Simulation summary

Q: What does r2SCAN give for B₂LaRh₃ [#191]?
A: The hull distance is 20 meV/atom, the cohesion energy is 6.16 eV/atom, the electronic density of states at the Fermi level N(EF) is 0.49 per eV per atom, the unrenormalized Sommerfeld coefficient γ0 is 6.90 mJ/(mol K²) and the calculated density is 9.52 g/cm³.
Experimentally, B2LaRh3 (P6/mmm) has a Sommerfeld coefficient of 11.82 mJ/(mol K²) (from the heat capacity, on a polycrystal).

Q: What does PBEsol+DMFT give for the (100) surface of HoNi2B2C [I4/mmm] (5.2 Å film)?
A: The electronic heat capacity coefficient is 8.460 mJ/(mol K²).

Q: What does r2SCAN give for CuRhO2 [P63/mmc]?
A: The molar heat capacity at constant volume at 50 K is 14.0 J/(mol K), the molar heat capacity at constant volume at 100 K is 31.2 J/(mol K), the molar heat capacity at constant volume at 200 K is 58.0 J/(mol K), the molar heat capacity at constant volume at 298 K is 74.4 J/(mol K), the molar heat capacity at constant volume at 600 K is 92.0 J/(mol K) and the molar heat capacity at constant volume at 1000 K is 96.8 J/(mol K).

Q: What does a learned potential, harmonic, at constant volume, without any electrons' part, on a structure that the potential relaxed and DFT didn't give for WNiCu2 [Pmm2]?
A: The MLIP harmonic CV(298 K) is 94.0 J/(mol K).

Q: What does r2SCAN give for LaNi₁₀Si₂ [#71]?
A: The hull distance is 82 meV/atom, the cohesion energy is 4.92 eV/atom, the electronic density of states at the Fermi level N(EF) is 0.74 per eV per atom, the unrenormalized Sommerfeld coefficient γ0 is 22.5 mJ/(mol K²) and the calculated density is 8.23 g/cm³.

Task: estimate the PBEsol+DMFT result for As₂CoHfSr [#119].
Answer: electronic heat capacity coefficient 15.565 mJ/(mol K²)

Q: What does PBEsol+DMFT give for triiron boride (Fe3B) [#62] (+2% (010) biaxial strain, out-of-plane dimension fixed)?
A: The electronic heat capacity coefficient is 56.44 mJ/(mol K²).

Q: What does PBEsol+DMFT give for cobalt distannide (CoSn2) [#140] (biaxially strained by +0.8% in the (100) plane)?
A: The electronic heat capacity coefficient is 4.935 mJ/(mol K²).

Q: What does r²SCAN+rVV10 give for S₂Sn₃Te₂ [#12]?
A: The hull distance is 56 meV/atom, the cohesion energy is 3.41 eV/atom, the electronic density of states at the Fermi level N(EF) is 0.39 per eV per atom, the unrenormalized Sommerfeld coefficient γ0 is 6.37 mJ/(mol K²), the calculated density is 5.58 g/cm³ and the heat of formation with spin-orbit effects included is -0.324 eV/atom.

Task: estimate the PBEsol+DMFT result for L12 Ni₃Pt (biaxially strained by +1% in the (111) plane).
Answer: electronic heat capacity coefficient 39.836 mJ/(mol K²)

Q: What does PBEsol+DMFT give for O₅Ti₄ [#87]?
A: The electronic heat capacity coefficient is 12.510 mJ/(mol K²).

Task: estimate the r2SCAN result for BaGeIn₂Pd [#107].
Answer: hull distance 0.0 meV/atom, cohesion energy 3.62 eV/atom, electronic density of states at the Fermi level N(EF) 0.39 per eV per atom, unrenormalized Sommerfeld coefficient γ0 4.65 mJ/(mol K²) and calculated density 7.25 g/cm³

Task: estimate the PET-OMAD-S (machine-learned potential) result for As₂BaMg₂ [#70].
Answer: minimum optical phonon frequency ω_min at the Γ point (imaginary modes negative) 28.02 cm-1, orientation-averaged linear thermal expansion coefficient αL(300 K) 17.58 ppm/K, Grüneisen constant γ at 300 K 1.599, Cp (300 K) 120.25 J/(mol K) and S at 298.15 K 187.15 J/(mol K)

Q: What does r2SCAN give for AgIrZn₆ [#25]?
A: The hull distance is 49 meV/atom, the cohesion energy is 2.49 eV/atom, the electronic density of states at the Fermi level N(EF) is 0.28 per eV per atom, the unrenormalized Sommerfeld coefficient γ0 is 5.28 mJ/(mol K²), the calculated density is 10.15 g/cm³ and the heat of formation with spin-orbit effects included is -0.136 eV/atom.

Q: What does r2SCAN give for Au₂Ir₃La₆ [#12]?
A: The hull distance is 27 meV/atom, the cohesion energy is 5.53 eV/atom, the electronic density of states at the Fermi level N(EF) is 0.53 per eV per atom, the unrenormalized Sommerfeld coefficient γ0 is 13.6 mJ/(mol K²), the calculated density is 8.93 g/cm³ and the heat of formation with spin-orbit effects included is -0.790 eV/atom.

Q: What does PBEsol+DMFT give for CoNi₅ [#189] (+2% (0001) biaxial strain, out-of-plane dimension fixed)?
A: The electronic heat capacity coefficient is 163.86 mJ/(mol K²).

Task: estimate the r2SCAN result for Ba2MoO4 [I4/mmm].
Answer: hull distance 0.0 meV/atom, cohesion energy 5.71 eV/atom, electronic density of states at the Fermi level N(EF) 0.19 per eV per atom, unrenormalized Sommerfeld coefficient γ0 3.22 mJ/(mol K²) and calculated density 6.57 g/cm³

Q: What does r2SCAN give for AgS₆Ti₃ [#148]?
A: The hull distance is 1 meV/atom, the cohesion energy is 4.82 eV/atom, the electronic density of states at the Fermi level N(EF) is 0.42 per eV per atom, the unrenormalized Sommerfeld coefficient γ0 is 9.8 mJ/(mol K²) and the calculated density is 3.76 g/cm³.

Q: What does PBEsol give for Pt2SSe [P-4m2]?
A: The minimum optical phonon frequency ω_min at the Γ point (imaginary modes negative) is 97.47 cm-1, the orientation-averaged linear thermal expansion coefficient αL(300 K) is 3.315 ppm/K, the α⊥c(300 K) is 1.481 ppm/K, the αc at 300 K is 6.983 ppm/K, the Grüneisen constant γ at 300 K is 0.643 and the Cp (300 K) is 90.16 J/(mol K).

Task: estimate the r2SCAN result for TiNb2Zn [P4mm].
Answer: hull distance 59 meV/atom, cohesion energy 4.83 eV/atom, electronic density of states at the Fermi level N(EF) 0.83 per eV per atom, unrenormalized Sommerfeld coefficient γ0 7.84 mJ/(mol K²) and calculated density 7.41 g/cm³

Q: What does PBEsol give for Sc4GaN5 [Immm]?
A: The minimum optical phonon frequency ω_min at the Γ point (imaginary modes negative) is 87.38 cm-1, the orientation-averaged linear thermal expansion coefficient αL(300 K) is 9.862 ppm/K, the Grüneisen constant γ at 300 K is 2.144, the Cp (300 K) is 196.1 J/(mol K) and the S at 298.15 K is 172.4 J/(mol K).

Task: estimate the r²SCAN+rVV10 result for Mo₄Se₁₀Ta [#1].
Answer: hull distance 6 meV/atom, cohesion energy 4.74 eV/atom, electronic density of states at the Fermi level N(EF) 0.31 per eV per atom, unrenormalized Sommerfeld coefficient γ0 11.1 mJ/(mol K²), calculated density 7.24 g/cm³ and heat of formation with spin-orbit effects included -0.785 eV/atom

Task: estimate the r2SCAN result for Ca₂Pd₆Te [#12].
Answer: hull distance 79 meV/atom, cohesion energy 4.05 eV/atom, electronic density of states at the Fermi level N(EF) 0.53 per eV per atom, unrenormalized Sommerfeld coefficient γ0 11.25 mJ/(mol K²), calculated density 8.13 g/cm³ and heat of formation with spin-orbit effects included -0.595 eV/atom

Task: estimate the r2SCAN result for As₂Mg₄O [#139].
Answer: S_vib(50 K) 13.3 J/(mol K), S_vib(100 K) 53.9 J/(mol K), S_vib(200 K) 133.0 J/(mol K), S_vib(298 K) 191.8 J/(mol K), S_vib(600 K) 305.9 J/(mol K) and S_vib(1000 K) 393.4 J/(mol K)

Q: What does r2SCAN give for MnPt₂Rh [#123]?
A: The hull distance is 10 meV/atom, the cohesion energy is 5.45 eV/atom, the electronic density of states at the Fermi level N(EF) is 0.76 per eV per atom, the unrenormalized Sommerfeld coefficient γ0 is 7.20 mJ/(mol K²), the calculated density is 15.64 g/cm³ and the heat of formation with spin-orbit effects included is -0.432 eV/atom.

Task: estimate the r2SCAN result for V2Co2Ir2ZnAl [P-4m2].
Answer: hull distance 0.0 meV/atom, cohesion energy 5.27 eV/atom, electronic density of states at the Fermi level N(EF) 0.71 per eV per atom, unrenormalized Sommerfeld coefficient γ0 13.36 mJ/(mol K²), calculated density 11.23 g/cm³ and heat of formation with spin-orbit effects included -0.499 eV/atom

Task: estimate the PET-OMAD-S (machine-learned potential) result for O3-NaScO2 [R-3m].
Answer: minimum optical phonon frequency ω_min at the Γ point (imaginary modes negative) 162.9 cm-1, orientation-averaged linear thermal expansion coefficient αL(300 K) 13.84 ppm/K, α⊥c(300 K) 11.76 ppm/K, αc at 300 K 18.00 ppm/K, Grüneisen constant γ at 300 K 1.448 and Cp (300 K) 82.32 J/(mol K)

Q: What does r2SCAN give for Y2Pd2Ga3 [C2/m]?
A: The hull distance is 68 meV/atom, the cohesion energy is 4.39 eV/atom, the electronic density of states at the Fermi level N(EF) is 0.49 per eV per atom, the unrenormalized Sommerfeld coefficient γ0 is 8.05 mJ/(mol K²) and the calculated density is 7.52 g/cm³.

Task: estimate the r2SCAN result for GaN₄Zr₆ [#63].
Answer: hull distance 46 meV/atom, cohesion energy 6.66 eV/atom, electronic density of states at the Fermi level N(EF) 0.43 per eV per atom, unrenormalized Sommerfeld coefficient γ0 11.2 mJ/(mol K²) and calculated density 7.10 g/cm³

Q: What does r²SCAN+DMFT at 600 K with a fixed double counting give for Al₃Ni₅ [#65]?
A: The share of the density of states projected onto magnetic ions at the poorer gap edge in dynamical mean-field theory (0 if there is no gap or a wide band sets it) is 0.00 % and the electronic heat capacity coefficient by DMFT is 10.08 mJ/(mol K²).

Q: What does r2SCAN give for Au₃Ga₆Y₂ [#189]?
A: The hull distance is 20 meV/atom, the cohesion energy is 3.82 eV/atom, the electronic density of states at the Fermi level N(EF) is 0.36 per eV per atom, the unrenormalized Sommerfeld coefficient γ0 is 9.3 mJ/(mol K²), the calculated density is 9.13 g/cm³ and the heat of formation with spin-orbit effects included is -0.609 eV/atom.

Task: estimate the r2SCAN result for Al₂CoIr₂NiTi₂ [#115].
Answer: hull distance 0.0 meV/atom, cohesion energy 5.90 eV/atom, electronic density of states at the Fermi level N(EF) 0.45 per eV per atom, unrenormalized Sommerfeld coefficient γ0 8.56 mJ/(mol K²), calculated density 10.03 g/cm³ and cohesive energy with SOC 5.69 eV/atom